{"formula": "ordered Hg0.5Zn0.5Se2C2N2", "sg": "I-4", "xc": "r2SCAN, of the electrons alone, at long wavelengths", "optical refractive index": 1.903, "Δn": 0.119}
{"formula": "LiV2ReO9", "sg": "P2", "xc": "r2SCAN, of the electrons alone, at long wavelengths", "optical refractive index": 1.889, "Δn": 0.317}
{"formula": "half-Heusler ThRhSb", "xc": "r2SCAN, of the electrons alone, at long wavelengths", "optical refractive index": 4.240, "Δn": 0.000}
{"formula": "LiInTiS4", "sg": "Imma", "xc": "r2SCAN, of the electrons alone, at long wavelengths", "optical refractive index": 3.004, "Δn": 0.827}
{"formula": "CsSmHf2O6", "sg": "Pmc21", "xc": "r2SCAN, of the electrons alone, at long wavelengths", "optical refractive index": 2.102, "Δn": 0.016}
{"formula": "RbTiF5", "sg": "Pmma", "xc": "r2SCAN, of the electrons alone, at long wavelengths", "optical refractive index": 1.523, "Δn": 0.037}
{"formula": "cesium hexafluoroplatinate(IV) (Cs2PtF6)", "sg": "P-3m1", "xc": "r2SCAN, of the electrons alone, at long wavelengths", "optical refractive index": 1.567, "Δn": 0.035, "experimental value": "refractive index 1.542 (powder, at 589 nm, along c, grain immersion in white light)"}
{"formula": "wolframite-type magnesium molybdate", "sg": "P2/c", "xc": "r2SCAN, of the electrons alone, at long wavelengths", "optical refractive index": 2.118, "Δn": 0.260, "experimental value": "MgMoO4 (C2/m): refractive index 1.82 (powder, at 589 nm, least principal value, grain immersion in white light)"}
{"formula": "NaVMoO6", "sg": "P-1", "xc": "r2SCAN, of the electrons alone, at long wavelengths", "optical refractive index": 1.975, "Δn": 0.362}
{"formula": "KBO2", "sg": "Fd-3m", "xc": "r2SCAN, of the electrons alone, at long wavelengths", "optical refractive index": 1.705, "Δn": 0.000, "experimental value": "KBO2 (R-3c): refractive index 1.45 (at 589 nm, least principal value)"}
{"formula": "Tl2CdThSe4", "sg": "P2/m", "xc": "r2SCAN, of the electrons alone", "optical refractive index": 2.869, "Δn": 0.190}
{"formula": "potassium aluminum tetrafluoride (KAlF4)", "sg": "P4/mbm", "xc": "r2SCAN, of the electrons alone, at long wavelengths", "optical refractive index": 1.393, "Δn": 0.011}
{"formula": "CsVTeO6", "sg": "Ima2", "xc": "HSE06, of the electrons alone, at long wavelengths", "optical refractive index": 2.015, "Δn": 0.083}
{"formula": "SmInO3", "sg": "P63cm", "xc": "r2SCAN, of the electrons alone, at long wavelengths", "optical refractive index": 2.036, "Δn": 0.021}
{"formula": "KBe4As3", "sg": "P4/mmm", "xc": "r2SCAN, of the electrons alone", "optical refractive index": 2.762}
{"formula": "YAgS2", "sg": "R-3m", "xc": "r2SCAN, of the electrons alone, at long wavelengths", "optical refractive index": 2.605, "Δn": 0.116}